Calculated properties

Q: What does HSE06 give for tetragonal La2Ni3PtSi4 (#115)?
A: The average volume per atom is 16.4 Å3/atom.

Q: What does MACE-MPA-0 (machine-learned potential) give for CsNa2SbSe4 (I-42m) (+0.8% uniaxial strain along [100])?
A: The average volume per atom is 35.6 Å3/atom.

Task: estimate the vdW-DF-cx result for tetragonal Ag8Ge (#139).
Answer: average volume per atom 16.9 Å3/atom

Q: What does r2SCAN give for triclinic La4Fe2Sn5 (#2)?
A: The average volume per atom is 27.4 Å3/atom.

Task: estimate the r2SCAN result for orthorhombic NiRu2 (#63).
Answer: average volume per atom 12.5 Å3/atom

Q: What does r2SCAN give for orthorhombic NbCoGe (#62) (NSP calculation)?
A: The average volume per atom is 13.9 Å3/atom.

Q: What does SevenNet-l3i5 (machine-learned potential) give for monoclinic ordered In0.2Al0.8Sb0.8P0.2 (#8)?
A: The average volume per atom is 29.2 Å3/atom.

Task: estimate the PET-MAD (a learned potential that was trained on r²SCAN), at its own relaxed structure and not DFT's result for alpha-alane (aluminum trihydride).
Answer: average volume per atom 8.5 Å3/atom
As measured, AlH3 (Pnnm) has a volume of 9.52 Å³/atom (293 K, diffraction).